First-principles data

r2SCAN+U predicts that SrMn(SO4)2 (R-3) has a modulus of rigidity of 34.5 GPa, a Young's modulus of 87.8 GPa, a Poisson's ratio ν of 0.27, a calculated density of 3.81 g/cm^3, a bulk modulus B of 62.7 GPa and a universal anisotropy of 0.51.
Measurements on Gd2SiO5 (P21/c) find a density of 6.71 g/cm³. r2SCAN meta-GGA predicts that monoclinic Gd2SiO5 has a modulus of rigidity of 57.7 GPa, a Young's modulus of 152 GPa, a Poisson's ratio ν of 0.32, a calculated density of 6.77 g/cm^3, a bulk modulus B of 133 GPa and a universal anisotropy of 1.3.
r2SCAN+rVV10 gives RbIn9As8Te2 (P-4m2) a modulus of rigidity of 23 GPa and a Young's modulus of 59 GPa.
r2SCAN+rVV10 predicts that Ca3PbSe4 (Pm-3m) has a modulus of rigidity of 34 GPa and a Young's modulus of 83 GPa.
r2SCAN meta-GGA predicts that Ba6Hf3TaMoTcO18 (P4mm) has a modulus of rigidity of 105 GPa and a Young's modulus of 261 GPa.
r2SCAN+U gives Bi2FeO6 (P4_2/mnm) a modulus of rigidity of 63.6 GPa, a Young's modulus of 168 GPa, a Poisson's ratio ν of 0.32, a calculated density of 8.03 g/cm^3, a bulk modulus B of 153 GPa and a universal anisotropy of 1.1.
r2SCAN meta-GGA gives Ba2InOsO6 (Fm-3m) a modulus of rigidity of 87 GPa and a Young's modulus of 220 GPa.
r2SCAN meta-GGA predicts that YNi4Al (Cmmm) has a modulus of rigidity of 73.1 GPa, a Young's modulus of 189 GPa, a Poisson's ratio ν of 0.29, a calculated density of 7.02 g/cm^3, a bulk modulus B of 151 GPa and a universal anisotropy of 0.23.
r2SCAN+rVV10 gives La4Se4I (I4/m) a modulus of rigidity of 26 GPa and a Young's modulus of 66 GPa.
r2SCAN+U gives MgTaV2O6 (P1) a modulus of rigidity of 81.0 GPa, a Young's modulus of 211 GPa, a Poisson's ratio ν of 0.30, a calculated density of 6.21 g/cm^3, a bulk modulus B of 177 GPa and a universal anisotropy of 0.03.
r2SCAN meta-GGA predicts that ZrMnZn11 (C2/m) has a modulus of rigidity of 60.5 GPa, a Young's modulus of 152 GPa, a Poisson's ratio ν of 0.26, a calculated density of 7.52 g/cm^3, a bulk modulus B of 103 GPa and a universal anisotropy of 0.57.
r2SCAN meta-GGA gives BaCaPt2Sn2 (P-3m1) a modulus of rigidity of 27.5 GPa, a Young's modulus of 72.3 GPa, a Poisson's ratio ν of 0.31, a calculated density of 8.63 g/cm^3, a bulk modulus B of 60.6 GPa and a universal anisotropy of 0.74.
r2SCAN meta-GGA gives Sr2PtCu3 (Pmm2) a modulus of rigidity of 27.3 GPa, a Young's modulus of 71.3 GPa, a Poisson's ratio ν of 0.30, a calculated density of 7.00 g/cm^3, a bulk modulus B of 58.3 GPa and a universal anisotropy of 0.15.
r2SCAN meta-GGA gives Fe2ZrO5 (C2/c) a modulus of rigidity of 79 GPa and a Young's modulus of 208 GPa.
Measurements on BaCa(CO3)2 (P21/m) find a density of 3.7 g/cm³ (barytocalcite) and a bulk modulus of 57 GPa (barytocalcite, monoclinic, single crystal, 300 K, high-pressure single-crystal and powder XRD). r2SCAN meta-GGA predicts that barytocalcite BaCa(CO3)2 has a modulus of rigidity of 29.8 GPa, a Young's modulus of 77.3 GPa, a Poisson's ratio ν of 0.30, a calculated density of 3.70 g/cm^3, a bulk modulus B of 60.4 GPa and a universal anisotropy of 1.3.
r2SCAN meta-GGA predicts that CrMn5RhIr5Pd (I4mm) has a modulus of rigidity of 129 GPa and a Young's modulus of 319 GPa.